Simulation summary

## rhombohedral PbTiO3 (R3c)
PBEsol0 results
calculated E_gap: 4.08 eV

## orthorhombic NbCoGe (Pnma), (100) surface plane, thickness t = 9.4 Å
HSE03 results
calculated E_gap: 0.00 eV

## rhombohedral ordered Mg0.8Zn0.2Se (R-3m)
HSE06 hybrid DFT results
calculated E_gap: 1.83 eV

## orthorhombic ordered ScSe0.8S0.2 (Immm), (010) surface plane, thickness t = 10.7 Å
HSE12s results
calculated E_gap: 0.00 eV

## monoclinic Ag2Cr2SnS6 (C2/m)
HSE06 hybrid DFT results
calculated E_gap: 2.43 eV

## monoclinic La2AuS4 (P2_1/c)
HSE06 hybrid DFT results
calculated E_gap: 2.50 eV

## rhombohedral Sr6Cr9O2S22 (R-3)
HSE06 hybrid DFT results
calculated E_gap: 0.00 eV

## orthorhombic SrYAgSe3 (Cmcm)
SCAN+rVV10 results
calculated E_gap: 1.77 eV

## orthorhombic Li2Ba2BiSb (Imma), ε_biax = -1% in the (001) plane
evGW@r2SCAN results
calculated E_gap: 0.73 eV

## orthorhombic LiEr2(SO4)2F3 (Pbcn)
HSE06 hybrid DFT results
remark: 4f levels left out
calculated E_gap: 8.18 eV

## tetragonal Sc5GeS4 (I4/m), (110) surface plane, thickness t = 11.7 Å
WC results
calculated E_gap: 0.00 eV

## orthorhombic Cu2ZnGeSe2S2 (Fmm2)
HSE06 hybrid DFT results
calculated E_gap: 1.14 eV
measured: Cu2ZnGeSe2S2 (alloy, I-4): band gap = 1.69 eV (film, external quantum efficiency edge)

## orthorhombic NaY(SeO3)2 (Pna2_1)
HSE06 hybrid DFT results
calculated E_gap: 5.69 eV

## rhombohedral La3O4F (R-3m)
r2SCAN meta-GGA results
calculated E_gap: 3.30 eV

## orthorhombic K4BaBr6 (Cmcm)
HSE06 hybrid DFT results
calculated E_gap: 5.51 eV

## tetragonal CaTe2 (I4/mcm)
HSE06 hybrid DFT results
calculated E_gap: 0.64 eV